Experimental results

NaYbCO3F2 (Pnma, 32 atoms per cell, 298 K, diffraction) by measurement -> unit-cell volume 392.7 Å³
Nb2O7 (Fd-3m, Z = 8, diffraction) by measurement -> unit-cell volume 1181 Å³
LiTl (CsCl type (B2), Pm-3m, Z = 1) by measurement -> unit-cell volume 40.25 Å³
ZnSe (F-43m, 8 atoms per cell, 300 K) by measurement -> unit-cell volume 182.2 Å³
Gd3Cl3C (I4132, Z = 8) by measurement -> unit-cell volume 1237 Å³
K2GaB5H8O14 (C2221, Z = 4, 291 K, diffraction) by measurement -> unit-cell volume 1346 Å³
PrFe4P12 (filled skutterudite, Im-3, Z = 2) by measurement -> unit-cell volume 477.3 Å³
C16H10CdN6S2 (P-1, 35 atoms per cell, 213 K, diffraction) by measurement -> unit-cell volume 404 Å³